{"compound": "GeSb4S7", "space_group": "P21/m", "system": "Sb vacancy, site 2e at 0.85 0.25 0.45", "method": "HSE06", "(-/3-) CTL above the VBM [eV]": 0.66, "(-/3-) CTL below the CBM [eV]": 0.97}
{"compound": "tetragonal MnNi2RhN", "space_group": "No. 123", "method": "r2SCAN", "number of electrons in occupied 2p states per N atom": 4.3, "band center ε_2p − EF of occupied N states [eV]": -6.30}
{"compound": "spinel Mg2GeO4(111)/orthorhombic SrZnO2(001) interface", "method": "r²SCAN+rVV10 with HSE06 band edges", "valence-band edge of Mg2GeO4 above that of SrZnO2 [eV]": -1.42, "conduction-band edge of Mg2GeO4 above that of SrZnO2 [eV]": -0.03}
{"compound": "orthorhombic Ca3In11", "space_group": "No. 71", "method": "r2SCAN", "elastic constant C11 [GPa]": 51.6, "elastic constant C12 [GPa]": 43.1, "elastic constant C13 [GPa]": 33.9, "elastic constant C22 [GPa]": 55.5, "elastic constant C23 [GPa]": 33.8, "elastic constant C33 [GPa]": 54.6}
{"compound": "Sr5Ag2Ga2", "space_group": "Cmce", "method": "r2SCAN", "shortest Ga–Ga distance [Å]": 2.55, "Sr–Ag nearest-neighbor distance [Å]": 3.28, "Sr–Ga nearest-neighbor distance [Å]": 3.33}
{"compound": "hexagonal rhenium diboride", "space_group": "No. 194", "method": "vdW-DF-cx", "volume per atom [Å^3/atom]": 9.1, "experimental value": "volume 9.08 Å³/atom (diffraction)"}
{"compound": "HfRu/AlGaSb2(110) interface", "method": "r2SCAN", "specific interfacial energy [J m-2]": 0.70}
{"compound": "monoclinic KEuPdO3", "space_group": "No. 12", "method": "r2SCAN", "elastic constant C44 [GPa]": 26.0, "elastic constant C55 [GPa]": 30.9, "elastic constant C66 [GPa]": 63.2, "elastic constant C15 [GPa]": 17.3, "elastic constant C25 [GPa]": 5.0, "elastic constant C35 [GPa]": 2.7}
{"compound": "tetragonal Tl2HgSnSe4", "space_group": "No. 121", "method": "HSE06+SOC", "intrinsic carrier density at 600 K [cm^-3]": 4.5e+15, "intrinsic carrier density at 900 K [cm^-3]": 1.7e+17}
{"compound": "orthorhombic NiMnO2(OH)", "space_group": "No. 36", "method": "r²SCAN+U", "specific heat cv at 298 K [kJ/(kg K)]": 0.601}
{"compound": "monoclinic AgNpBr6", "space_group": "No. 12", "method": "r²SCAN+rVV10", "convex hull distance ΔE_hull [meV per atom]": 1, "atomization energy per atom [eV atom⁻¹]": 3.24, "volumetric mass density [g/cm^3]": 5.44, "formation energy with SOC [eV atom⁻¹]": -1.115}
{"compound": "FrFeCr2O8", "space_group": "P-3", "method": "r²SCAN+U", "electron effective mass in the ab plane [m_0]": 2.0}
{"compound": "tetragonal Mn2Ni3IrGa2", "space_group": "No. 115", "method": "r2SCAN", "remark": "metallic, and in good metals electrons carry most of the heat", "K/G": 3.12, "longitudinal acoustic velocity [km/s]": 5.00, "transverse elastic wave velocity vt [km/s]": 2.37, "average speed of sound [km/s]": 2.67, "Debye temperature [K]": 341, "κ_min [W/mK]": 1.0}
{"compound": "FeRhIrZn", "space_group": "F-43m", "method": "r²SCAN+SOC", "m_orb(Fe) for M ∥ a [μ_B]": 0.075, "m_orb(Rh) for M ∥ a [μ_B]": 0.020, "m_orb(Ir) for M ∥ a [μ_B]": 0.032}
{"compound": "cubic Ge(SeO3)2", "space_group": "No. 205", "system": "N replacing O (NO), in the growth regime where the defect forms most readily", "method": "r²SCAN with HSE06 band edges", "defect formation energy E^f for a mid-gap Fermi level [eV]": 4.24}
{"compound": "monoclinic NiFe2(PO4)2", "space_group": "No. 14", "method": "r²SCAN+U", "⟨q_Bader⟩(Ni) [e]": 1.38, "⟨q_Bader⟩(Fe) [e]": 1.54, "⟨q_Bader⟩(P) [e]": 3.86, "⟨q_Bader⟩(O) [e]": -1.52}